Calculated properties

Compound & Symmetry & Method & Result & experimental value \\
\hline
Na2CaPuCl8 & P2/m, monoclinic & r2SCAN+U & magnetic moment on the plutonium atom 3.86 μ_B & - \\
Li4Mn3VS8 & R-3m, rhombohedral & DFT-r2SCAN & magnetic moment on the manganese atom 3.84 μ_B; magnetic moment on the vanadium atom 1.77 μ_B & - \\
SrLaCoFeO6 & Cm & r2SCAN+U & magnetic moment on the cobalt atom 1.58 μ_B; magnetic moment on the iron atom 3.76 μ_B & - \\
double perovskite Ba2NiOsO6 & - & DFT-r2SCAN & magnetic moment on the nickel atom 1.71 μ_B; magnetic moment on the osmium atom 0.91 μ_B; magnetic moment on the oxygen atom 0.12 μ_B & ordered moment = 2.13 μB (for Ni, 5 K, neutron powder diffraction in 45 kOe), ordered moment = 0.3 μB (for Os, 5 K, neutron powder diffraction in zero field) \\
MgCr2SnSe6 & R3 & DFT-r2SCAN & magnetic moment on the tin atom 0.03 μ_B & - \\
YbMnCoGe2 & I-4m2, tetragonal & DFT-r2SCAN & magnetic moment on the ytterbium atom -0.14 μ_B; magnetic moment on the manganese atom 3.29 μ_B; magnetic moment on the cobalt atom -0.95 μ_B; magnetic moment on the germanium atom -0.05 μ_B & - \\
Cs3Ca2CuCl9 & C2/m, monoclinic & r2SCAN+rVV10 & magnetic moment on the copper atom 0.63 μ_B & - \\
Hf2FePt & P4/mmm, tetragonal & DFT-r2SCAN & magnetic moment on the hafnium atom -0.20 μ_B; magnetic moment on the iron atom 1.80 μ_B; magnetic moment on the platinum atom 0.06 μ_B & - \\
Sc2CoNi & P4/mmm, tetragonal & DFT-r2SCAN & magnetic moment on the scandium atom -0.20 μ_B; magnetic moment on the cobalt atom 1.32 μ_B; magnetic moment on the nickel atom 0.37 μ_B & - \\
Ni2MnTe3 & P21/m & r2SCAN+rVV10 & magnetic moment on the manganese atom 3.79 μ_B & - \\
Rb3CeF6 & Fm-3m, cubic & r2SCAN+U & magnetic moment on the cerium atom 0.93 μ_B & - \\
MnNi14Pt & Amm2, orthorhombic & DFT-r2SCAN & magnetic moment on the manganese atom 3.58 μ_B; magnetic moment on the platinum atom 0.30 μ_B & - \\